{"formula": "ZnFe5N2", "sg": "Cmmm", "case": "double counting: fixed, bands: r2scan, kelvin: 600", "xc": "r2SCAN+DMFT at 600 K with a fixed double counting", "share of the density of states projected onto magnetic ions at the poorer gap edge in dynamical mean-field theory (0 if there is no gap or a wide band sets it) [%]": 0.00}
{"formula": "Fr3RhCl6", "sg": "C2/m", "xc": "r2SCAN+rVV10 shifted to the HSE06 gap", "refractive index at 589 nm in a direction 4° from the a axis": 1.82, "refractive index n along [010] at λ = 589 nm": 1.82, "RI at 589 nm (close to the ab-plane normal)": 1.83}
{"formula": "CoFeAs", "sg": "P-62m", "xc": "DFT (r2SCAN)", "per-atom electron population of the occupied Fe(3d) states": 6.7, "band center ε_3d − EF of occupied Fe states [eV]": -3.07, "per-atom electron population of the occupied Co(3d) states": 8.0, "band center ε_3d − EF of occupied Co states [eV]": -1.90, "per-atom electron population of the occupied As(4s) states": 1.6, "band center ε_4s − EF of occupied As states [eV]": -12.92}
{"formula": "Zn3CdO4", "sg": "P-4m2", "case": "-0.75% equibiaxial strain in (001)", "xc": "hybrid DFT (HSE06)", "reflectivity at 589 nm [%]": 13.64, "refractive index at a wavelength of 589 nm": 2.103, "k at 589 nm": 0.334, "refractive index at a wavelength of 193 nm": 1.867, "k at 193 nm": 0.355}
{"formula": "AuK2RbO2", "sg": "Pnnm", "xc": "DFT (r2SCAN)", "Pugh's ratio B/G": 2.02, "compressional wave velocity [km/s]": 3.03, "transverse sound velocity [km/s]": 1.65, "average speed of sound [km/s]": 1.84, "Debye temperature (ΘD) [K]": 192, "minimum lattice thermal conductivity [W m-1 K-1]": 0.43}
{"formula": "C10H10Br4Cl2N2O2U", "sg": "P-1", "xc": "r2SCAN+rVV10", "distance to the convex hull [meV atom⁻¹]": 193, "E_coh per atom [eV per atom]": 4.73, "density [g/cc]": 2.91, "formation energy E_f calculated with spin–orbit coupling (SOC) [eV per atom]": -0.528}
{"formula": "(NH3OH)2SiF6·2H2O", "sg": "C2/c", "xc": "r2SCAN+rVV10", "per-atom electron population of the occupied N(2p) states": 3.6, "nitrogen 2p band centre (filled states only, valence band top at zero) [eV]": -6.68, "per-atom electron population of the occupied H(1s) states": 0.4, "hydrogen 1s band centre (filled states only, valence band top at zero) [eV]": -6.34, "per-atom electron population of the occupied Si(3p) states": 0.6, "silicon 3p band centre (filled states only, valence band top at zero) [eV]": -4.79}
{"formula": "GaCa2Si", "sg": "Amm2", "xc": "DFT (r2SCAN)", "shear elastic modulus [GPa]": 39.0, "Young's modulus (Y) [GPa]": 92.5, "Poisson coefficient": 0.19, "density [g/cc]": 2.96, "bulk modulus B [GPa]": 48.9, "Ranganathan–Ostoja-Starzewski anisotropy index": 0.16}
{"formula": "Al2FeTa", "sg": "C2/m", "xc": "DFT (r2SCAN)", "density [g/cc]": 8.42, "energy relative to competing phases [meV atom⁻¹]": 66, "E_coh per atom [eV per atom]": 5.23, "total DOS at the Fermi energy [per eV per atom]": 0.19}
{"formula": "1L-MoS2 supported on AuIn2(111)", "xc": "r2SCAN+rVV10", "work of separation without relaxation [J/m^2]": 0.475, "equilibrium interlayer distance deq [angstrom]": 2.734, "contact work function [eV]": 4.211, "vacuum-level shift ΔE_vac upon sheet adsorption [eV]": 0.446}
{"formula": "BaAgScS3", "sg": "P21/m", "case": "at 300 K", "xc": "DFT (r2SCAN)", "cubic-to-harmonic force ratio in percent at classical thermal displacements": 20, "percentage share of four-phonon interactions in the scattering of heat-conducting phonons": 16, "percentage of lattice thermal conductivity from wave-like tunnelling": 14}
{"formula": "SrZn(AsO4)(OH)", "sg": "P212121", "xc": "r2SCAN with spin–orbit coupling", "r²SCAN energy gap with spin-orbit interaction [eV]": 3.52}
{"formula": "Y3InC", "sg": "Pm-3m", "xc": "DFT-PBEsol", "density [g/cc]": 5.675, "mean NN distance [angstrom]": 2.634, "a-axis length [angstrom]": 4.865, "mean In-site bond distance (CN = 12) [angstrom]": 3.440, "measured": "a = 4.902 Å (single crystal, single-crystal diffraction)"}
{"formula": "CoTa2Si2", "sg": "C2/m", "xc": "DFT (r2SCAN)", "shear elastic modulus [GPa]": 128, "Young's modulus (Y) [GPa]": 325}
{"formula": "Au2Ca3As", "sg": "P-3m1", "xc": "DFT (r2SCAN)", "density of states at the Fermi level with spin-orbit coupling [per eV per atom]": 0.43}
{"formula": "BaSnTeO6", "sg": "P-31c", "xc": "DFT (r2SCAN)", "√⟨u²⟩ per Cartesian component for Ba at 0 K [angstrom]": 0.039, "√⟨u²⟩ per Cartesian component for Sn at 0 K [angstrom]": 0.033, "√⟨u²⟩ per Cartesian component for Te at 0 K [angstrom]": 0.030, "√⟨u²⟩ per Cartesian component for O at 0 K [angstrom]": 0.057}
{"formula": "AgMnSc2C", "sg": "P4/mmm", "xc": "SOGGA", "remark": "not the ground state", "electronic density of states near the Fermi level (within about 0.2 eV) [states/eV per atom]": 0.900, "DOS spin polarization near EF [%]": -49.72, "maximum site-projected spin moment [μ_B]": 1.681, "volumetric magnetocrystalline anisotropy Kmc (positive for easy axis, negative for easy plane) [MJ/m³]": -0.988, "element-resolved orbital moment for the most magnetic element [μ_B]": 0.021}
{"formula": "NpCaLiN3", "sg": "P21/m", "xc": "hybrid DFT (HSE06)", "calculated min. direct gap [eV]": 2.47}
{"formula": "Au3PdCa3", "sg": "C2/m", "xc": "DFT (r2SCAN)", "Pd–Au nearest-neighbor distance [angstrom]": 2.70, "nearest-neighbour Au–Au distance [angstrom]": 2.81, "Ca–Pd nearest-neighbor distance [angstrom]": 2.99, "Ca–Au nearest-neighbor distance [angstrom]": 3.03}
{"formula": "hexagonal GaN(10-10)/hexagonal BeO(10-10) junction, lattice match 3", "xc": "r2SCAN+rVV10 with HSE06 band edges", "barrier height for holes going from GaN to BeO [eV]": 2.31, "barrier height for electrons going from BeO to GaN [eV]": -4.09}
{"formula": "BiCdNa3O", "sg": "Cmcm", "case": "(001) facet", "xc": "r2SCAN+rVV10", "surface energy σ [J/m^2]": 0.50}
{"formula": "Ca4S3Se", "sg": "P4/mmm", "xc": "DFT-PBEsol", "frequency of the lowest Γ-point optical mode (negative values denote imaginary frequencies) [cm-1]": 73.25, "Tr(κL)/3 at 300 K [W m-1 K-1]": 12.98, "in-plane (⊥ c) lattice thermal conductivity at 300 K [W m-1 K-1]": 15.21, "phonon thermal conductivity along the c-axis at 300 K [W m-1 K-1]": 8.502, "isotopically pure lattice thermal conductivity κ_pure at 300 K, averaged over x, y and z [W m-1 K-1]": 13.64}
{"formula": "ZnLa6Sb2", "sg": "P-62m", "xc": "r2SCAN+rVV10", "site-resolved magnetic moment (Zn) [μ_B]": -0.07}
{"formula": "RbIF6", "sg": "R-3m", "xc": "DFT-PBEsol", "remark": "without LO-TO splitting", "maximum zone-center phonon frequency (no LO-TO splitting) [cm-1]": 561}
{"formula": "CuRh3Sr2", "sg": "R-3m", "xc": "DFT (r2SCAN)", "electric field gradient (EFG) Vzz at copper nuclei [×10²¹ V/m²]": -5.66, "electric field gradient asymmetry η at the copper nucleus": 0.00, "Cu quadrupolar coupling magnitude [MHz]": 30.1, "frequency of the uppermost Cu NQR line [MHz]": 15.0}
{"formula": "AuCuTeSe3", "sg": "P21/m", "xc": "r2SCAN with spin–orbit coupling", "remark": "The undoped crystal's own electrons and holes change the coefficient by 10 μV/K or more up to 10¹⁹ per cm³ at 300 K, up to 10²⁰ at 600 K and up to 10²⁰ at 900 K, and the second set's often at heavier doping and lower temperature too. Those values, of which some even have their sign reversed, hang on the gap, and on giving electrons and holes the same relaxation time. r2SCAN usually makes a gap too narrow. HSE06 gives these bands a gap of 0.37 eV", "S_undoped(300 K) with DOS scattering [uV/K]": -16, "S_undoped(600 K) with DOS scattering [uV/K]": -45, "S_undoped(900 K) with DOS scattering [uV/K]": -58}
{"formula": "VRb2PoSe2", "sg": "C2/m", "xc": "DFT (r2SCAN)", "mean sphere-integrated spin moment per V atom [μ_B]": 0.53}
{"formula": "Sr2YMn2GaO7", "sg": "Ima2", "xc": "r2SCAN+U", "distance to the convex hull [meV atom⁻¹]": 43, "density [g/cc]": 5.06}
{"formula": "Co3Ta3C", "sg": "Fd-3m", "xc": "DFT (r2SCAN)", "per-atom electron population of the occupied Ta(5d) states": 4.0, "band center ε_5d − EF of occupied Ta states [eV]": -3.05, "per-atom electron population of the occupied Co(3d) states": 7.7, "band center ε_3d − EF of occupied Co states [eV]": -2.64, "per-atom electron population of the occupied C(2p) states": 3.3, "band center ε_2p − EF of occupied C states [eV]": -4.94}
{"formula": "I41/amd Sn(101) on P-3m1 La2O3(0001)", "xc": "r2SCAN+rVV10", "shortest interfacial contact distance [angstrom]": 2.25, "interfacial dipole energy [eV]": 1.10}
{"formula": "LiNO3·3H2O", "sg": "Cmcm", "xc": "r2SCAN+rVV10", "valence-band separation Ev1 − Ev2 [eV]": 0.00}
{"formula": "Au4CuSc5", "sg": "P4/mmm", "xc": "DFT (r2SCAN)", "calculated band gap [eV]": 0.00}